Calculated properties

## Ag8Zn2In in C2/m
r2SCAN results
shortest Ag–Zn distance: 2.75 Å
shortest Ag–In distance: 2.87 Å

## La-Pd-Au compound La<sub>6</sub>PdAu<sub>2</sub> in P2<sub>1</sub>/c
r2SCAN results
V/N: 32 Å3/atom

## I41/amd Sn(110) on Fm-3m LiF(100)
r2SCAN+rVV10 results
remark: this method failed a lab check: work of separation
ideal work of separation: 0.229 J/m^2

## radium strontium plutonium oxide Ra<sub>2</sub>SrPuO<sub>6</sub> in P2<sub>1</sub>/c
r2SCAN results
separation of the two highest valence bands in the VBM spin channel: 0.00 eV

## mawsonite (Cu<sub>6</sub>Fe<sub>2</sub>SnS<sub>8</sub>), (100) face, terminated by CuSnS<sub>2</sub> over Cu<sub>2</sub>S<sub>2</sub>, from the bulk band edges
r2SCAN results
conduction band minimum below the vacuum level: 5.1 eV

## Cu3In2(PO4)4 in P21/c
r2SCAN+U results
mean Bader atomic volume of copper: 10.0 Å^3
mean Bader atomic volume of indium: 11.4 Å^3
mean Bader atomic volume of phosphorus: 2.8 Å^3
mean Bader atomic volume of oxygen: 14.4 Å^3

## TaOBr<sub>2</sub> in C2/m
HSE06 results
calculated band gap: 1.9 eV

## titanium vanadium sulfide TiVS<sub>3</sub> in P2<sub>1</sub>/m, point defect Sb<sub>S</sub> (4-fold site), site fraction 1/18
PET-OMat-S (machine-learned potential) results
substitution energy: 2.3 eV

## Sr-Mg-Au-Ga compound SrMg<sub>2</sub>Au<sub>2</sub>Ga<sub>2</sub> in R-3m
r2SCAN results
ρλ product along the least favorable axis: 19.8 ×10⁻¹⁶ Ω m²

## Gd3ZnO in Pm-3m
r2SCAN+rVV10 results
shear modulus G: 50 GPa
Young's modulus: 125 GPa

## Ba2Ca2As2O in I4/mmm, at 600 K
r2SCAN+rVV10 results
frequency at 50% cumulative lattice thermal conductivity for 100 nm grains: 61 cm-1
frequency at 90% cumulative lattice thermal conductivity for 100 nm grains: 275 cm-1

## cadmium zinc selenide Cd<sub>4</sub>Zn<sub>3</sub>Se<sub>7</sub> in R3m
r2SCAN results
lowest ω<sub>opt</sub>(Γ) (< 0 if imaginary): 20.86 cm-1
lattice thermal conductivity (κ<sub>xx</sub> + κ<sub>yy</sub> + κ<sub>zz</sub>)/3 at 300 K: 4.208 W m-1 K-1
basal-plane (⊥ c) lattice thermal conductivity at T = 300 K: 4.465 W m-1 K-1
κ<sub>L</sub>,c(300 K): 3.693 W m-1 K-1
mean κ<sub>lat</sub> of the monoisotopic crystal at T = 300 K: 4.290 W m-1 K-1

## cerium lead hydride Ce<sub>2</sub>PbH<sub>2</sub> in I4/mmm
r2SCAN results
N(E<sub>F</sub>) with SOC: 0.26 per eV per atom

## SmOF in R-3m
r2SCAN results
mean Bader atomic volume of samarium: 15.0 Å^3
mean Bader atomic volume of oxygen: 14.6 Å^3
mean Bader atomic volume of fluorine: 13.0 Å^3

## aluminate sodalite Ca<sub>4</sub>Al<sub>6</sub>O<sub>12</sub>Te
Boltzmann equation in r2SCAN results
anisotropy factor κ<sub>lat</sub>(max)/κ<sub>lat</sub>(min) at T = 300 K from the BTE with the r2SCAN meta-GGA: 1.00
smallest principal value of the lattice thermal conductivity tensor at 300 K from the Boltzmann transport equation with r²SCAN: 2.50 W m-1 K-1
r2SCAN average phonon linewidth-to-frequency ratio at 300 K: 3.1 %
κ<sub>l</sub>,avg (300 K, phonon BTE, r2SCAN): 2.50 W m-1 K-1

## C<sub>32</sub>H<sub>16</sub>Cl<sub>2</sub>GeN<sub>8</sub> in P-1
r2SCAN+rVV10 results
per-atom electron population of the occupied Ge(4s) states: 0.8
Ge 4s-band center vs. VBM (occupied states): -11.09 eV
per-atom electron population of the occupied Ge(4p) states: 1.4
Ge 4p-band center vs. VBM (occupied states): -6.26 eV
per-atom electron population of the occupied C(2p) states: 2.6
C 2p-band center vs. VBM (occupied states): -5.56 eV

## strontium titanium tin oxide Sr<sub>4</sub>TiSnO<sub>8</sub> in C2/m
PBEsol results
V/N: 14 Å3/atom

## La-Mg-Ga compound La<sub>3</sub>Mg<sub>2</sub>Ga in Cmmm
r2SCAN results
elastic stiffness constant C<sub>11</sub>: 82.3 GPa
elastic stiffness constant C<sub>12</sub>: 8.1 GPa
elastic stiffness constant C<sub>13</sub>: 30.6 GPa
elastic stiffness constant C<sub>22</sub>: 67.8 GPa
elastic stiffness constant C<sub>23</sub>: 35.3 GPa
elastic stiffness constant C<sub>33</sub>: 56.4 GPa

## gallium arsenide in P4<sub>2</sub>/mnm, (001) in-plane biaxial strain of +1.2%
PBEsol results
remark: without LO-TO splitting
highest phonon wavenumber at q = 0 (without LO–TO splitting): 278 cm-1
measured: unstrained GaAs (F-43m): highest zone-centre phonon 269 cm⁻¹ (far-infrared ellipsometry)

## ordered Mg<sub>0.5</sub>Cd<sub>0.5</sub>Te in P3m1, point defect Va<sub>Mg</sub>
r2SCAN+rVV10 with HSE06 band edges results
zero-phonon line for electron capture in charge state -1: 1.17 eV
reorganization energy for electron capture by the q = -1 defect: 0.39 eV
average vibrational quantum for electron capture by a centre of charge -1: 20 meV
Huang–Rhys factor (lower bound) for electron capture in the -1 charge state: 18.9
classical ΔE<sub>b</sub> for nonradiative electron capture at charge -1: 0.40 eV
vertical emission energy for radiative electron capture by the -1 state: 0.78 eV

## barium manganese scandium oxide Ba<sub>4</sub>Mn<sub>3</sub>ScO<sub>12</sub> in R-3m
r2SCAN+U results
phonon band centre: 314 cm-1
Debye temperature from the mean phonon frequency: 603 K
largest phonon band gap: 49 cm-1
zero-point energy: 58.4 meV per atom
specific heat at constant volume at 298 K: 0.422 J g⁻¹ K⁻¹

## Ca-Pt-Zn compound Ca<sub>4</sub>PtZn<sub>3</sub> in Pmm2, (010) face, terminated by Ca<sub>2</sub>PtZn over Ca<sub>2</sub>Zn<sub>2</sub> and, on the other side, terminated by Ca<sub>2</sub>Zn<sub>2</sub> over Ca<sub>2</sub>PtZn
r2SCAN results
mean E<sub>surf</sub>: 0.80 J/m^2
directionally averaged mean tensile surface stress f: 0.5 N/m

## Y3As2 in R-3m
HSE06 results
calculated band gap: 0.0 eV

## Ba<sub>6</sub>NO<sub>3</sub>F<sub>2</sub> in C2/m, (010) face, 5.9 Å thick film
r2SCAN results
surface energy γ: 0.5 J/m^2